Computed values

Crystal & Space group & Case & Method & Remark & Result & measured \\
\hline
CoSi$_2$ (cobalt disilicide) & Pnnm & - & PBEsol & - & atomic volume 13 Å³/atom & CoSi2 (Fm-3m): volume = 12.87 Å³/atom (diffraction) \\
AuCuS$_3$Se & P2$_1$/m & - & r2SCAN & - & S 3p electron count per atom (filled states) 4.3; centre of gravity of the occupied S 3p states with respect to the top of the valence band -4.32 eV & - \\
IrRhV & Cmcm & - & r2SCAN & - & ε$_2$^inter(0.5 eV) 94; ε$_2$^inter(0.75 eV) 53; ε$_2$^inter(1 eV) 47; ε$_2$^inter(1.25 eV) 49; ε$_2$^inter(1.5 eV) 43; ε$_2$^inter(2 eV) 47 & - \\
Br$_8$H$_2$TlU & P$\bar{1}$ & - & r2SCAN+rVV10 & - & calculated smallest direct gap 1.52 eV; calculated band gap in the presence of spin-orbit coupling 1.30 eV & - \\
trigonal ZrSe$_2$(0001)/zircon-type HfSiO$_4$(100) & - & - & r2SCAN+rVV10 & - & interface separation energy 0.303 J m⁻²; minimum interfacial distance 3.10 Å; interfacial dipole 0.0105 eV & - \\
Ga$_3$NiRh$_2$ & P4/mmm & - & r2SCAN & - & atomic volume 13 Å³/atom & - \\
alpha-quartz silicon dioxide & - & pair made of Zr on the Si site and a F interstitial defect & PBE0 & Zr_Si–F_i(+1) can rearrange into a lower defect; Zr_Si–F_i can rearrange into a lower defect; the host may rearrange around Zr_Si–F_i(+1) & ε(+/0) − E$_v$ 1.28 eV & - \\
AgLaO$_4$Ru & Pmc2$_1$ & - & r2SCAN+U & - & mass density 6.65 g/cm³; energy relative to competing phases 73 meV atom⁻¹ & - \\
CoFe$_7$ & Fm$\bar{3}$m & - & HSE06 & - & ΔE$_f$ 0.0 eV atom⁻¹ & - \\
cubic Ge(111)/rhombohedral Al$_2$O$_3$(0001) heterojunction & - & - & r2SCAN+rVV10 with HSE06 band edges & - & ΔE$_v$ (Ge relative to Al$_2$O$_3$) 3.88 eV; ΔE$_c$ (Ge relative to Al$_2$O$_3$) -3.64 eV & the interface of Ge with Al2O3: conduction band offset = 2.1 eV (Al2O3's edge is the higher, ALD film, internal photoemission) \\
CGe$_3$Si$_6$Sn$_2$ & C2 & biaxial ε$_∥$ = -1.6%, (001) plane & r2SCAN & - & min. optical phonon freq. at Γ (imag. as negative) 78.81 1/cm & - \\
C49 titanium disilicide & - & +2% equibiaxial strain in (100), other strain components zero & PBEsol & - & min. optical phonon freq. at Γ (imag. as negative) 189.3 1/cm & - \\
N$_3$Sc$_2$Ti & I4/mmm & - & r2SCAN & - & Sc 3d electron count per atom (filled states) 1.5; DOS-weighted average of E − E$_F$ over occupied Sc 3d states -4.07 eV; Ti 3d electron count per atom (filled states) 2.3; DOS-weighted average of E − E$_F$ over occupied Ti 3d states -3.86 eV; N 2p electron count per atom (filled states) 4.2; DOS-weighted average of E − E$_F$ over occupied N 2p states -4.31 eV & - \\
Zr2N2Se & P63/mmc & interstitial Se & HSE06 & further charges may be stable & ε(2+/0) − E$_v$ 0.51 eV; E$_c$ − ε(2+/0) 0.64 eV & - \\
hexagonal V$_2$AlC(0001)/orthorhombic PtO$_2$(100) & - & - & r2SCAN+rVV10 & - & minimum interfacial distance 1.87 Å; interfacial dipole -2.15 eV & - \\
LiPbSb & P4/nmm & - & r2SCAN+rVV10 & - & V$_{zz}$ at the Sb nucleus 4.84 ×10²¹ V/m²; quadrupole asymmetry parameter for antimony 0.00; Sb quadrupolar coupling constant C$_Q$ (absolute value) 63.5 MHz; highest pure quadrupole resonance frequency of antimony 19.1 MHz & - \\
AgNa$_2$O$_4$Pt & P2/m & - & HSE06 & - & calculated band gap E$_g$ 1.7 eV & - \\
Ga$_4$S$_7$Sn & Pc & - & RPBE & - & atomic volume 26 Å³/atom & volume = 22.91 Å³/atom (293 K, diffraction) \\
MnSiV$_6$ & Pm$\bar{3}$ & - & r2SCAN & - & compression modulus 172 GPa & - \\
cubic BP(100)/bixbyite Lu$_2$O$_3$(100) & - & - & r2SCAN+rVV10 & - & minimum interfacial distance 1.37 Å; interfacial dipole 3.10 eV & - \\
amorphous ZnO–GeO$_2$–SiO$_2$ (77 mol% ZnO, 13 mol% GeO$_2$, 10 mol% SiO$_2$) & - & - & r2SCAN+rVV10 & a learned potential made the glass & average Z*(Ge) 3.27 e; average Z*(O) -1.93 e; average Z*(Si) 3.19 e; average Z*(Zn) 2.12 e & - \\
As$_4$Ga$_3$In & P$\bar{4}$m2 & - & r2SCAN & - & min. optical phonon freq. at Γ (imag. as negative) 55.66 1/cm; direction-averaged lattice contribution to the thermal conductivity at 300 K 22.12 W/(m·K); κ$_{lat}$ ⊥ c at 300 K 24.10 W/(m·K); c-axis component of the lattice thermal conductivity tensor at 300 K 18.17 W/(m·K); κ$_l$,avg (300 K, no isotope scattering) 22.38 W/(m·K) & - \\
K3Tl5Br8 & R-3m & - & r2SCAN+rVV10 & - & mass-specific isochoric heat capacity at 298 K 0.222 J/g·K & - \\
O$_{54}$Ti$_{11}$V$_{13}$ & P$\bar{1}$ & - & r2SCAN+U & the magnetic order is undecided & magnetic moment per atom 0.0 μB/atom & - \\
CdO$_6$Rb$_2$Se$_2$ & R$\bar{3}$m & N on the O site & r2SCAN with HSE06 band edges & - & luminescence band width at 300 K for capture of an electron by the defect with charge 0 0.59 eV & - \\
fluorite-type PtAl2 & Fm-3m & - & HSE06 & - & calculated band gap E$_g$ 0.0 eV & band gap = 0 eV (a metal, no gap) \\
C$_4$H$_{16}$B$_5$NO$_{11}$ & P1 & - & r2SCAN+rVV10 & - & electron effective mass 0.73 m_e & - \\
Bi$_2$Se$_2$Te & Immm & - & r2SCAN+rVV10 & - & energy above hull (E$_{hull}$) 110 meV atom⁻¹; crystal binding energy relative to isolated atoms 2.88 eV atom⁻¹; mass density 7.00 g/cm³; spin-orbit-corrected formation energy per atom -0.184 eV atom⁻¹ & Bi2Se2Te (skippenite, R-3m): density = 7.94 g/cm³ (calculated from X-ray cell); Bi2Se2Te (R-3m): formation enthalpy = -128 kJ/mol, or -0.265 eV/atom \\
β-AsLiSe$_2$ & - & - & r2SCAN & signs depend on the cell's orientation & Pockels coefficient r$_{33}$ -17.6 pm/V; Pockels coefficient r$_{23}$ 8.84 pm/V; Pockels coefficient r$_{31}$ 8.31 pm/V; Pockels coefficient r$_{51}$ -7.65 pm/V; Pockels coefficient r$_{53}$ 7.60 pm/V; Pockels coefficient r$_{13}$ -5.61 pm/V & - \\
Ag2Al2SeS3 & C2 & - & r2SCAN & signs depend on the cell's orientation & piezoelectric modulus d$_{14}$ 1.8 pC/N; piezoelectric modulus d$_{16}$ 8.8 pC/N; piezoelectric modulus d$_{21}$ 5.7 pC/N; piezoelectric modulus d$_{22}$ 0.6 pC/N; piezoelectric modulus d$_{23}$ -6.1 pC/N; piezoelectric modulus d$_{25}$ -5.0 pC/N & - \\
CuMgO2 & I41/amd & - & r2SCAN & - & atomic volume 10 Å³/atom & - \\
Cl$_6$InNa$_3$ & P$\bar{3}$1c & (10$\bar{1}$0) facet, top layer half a layer of Na, then 2 Cl, from the bulk band edges & HSE06 & - & surface electron affinity χ 2.6 eV & - \\